CmAu2Ge2 in No. 11 by the Hubbard-I limit (on PBEsol, with multiplets scaled as the lanthanides' are) => valency of the f-element ion within the Hubbard-I approximation 3, Hubbard-I excitation energy for fⁿ → fⁿ⁺¹ + valence-band hole 3.2 eV
EuTe in No. 216 by the Hubbard-I limit (on PBEsol, with multiplets scaled to measurement) => valency of the f-element ion within the Hubbard-I approximation 2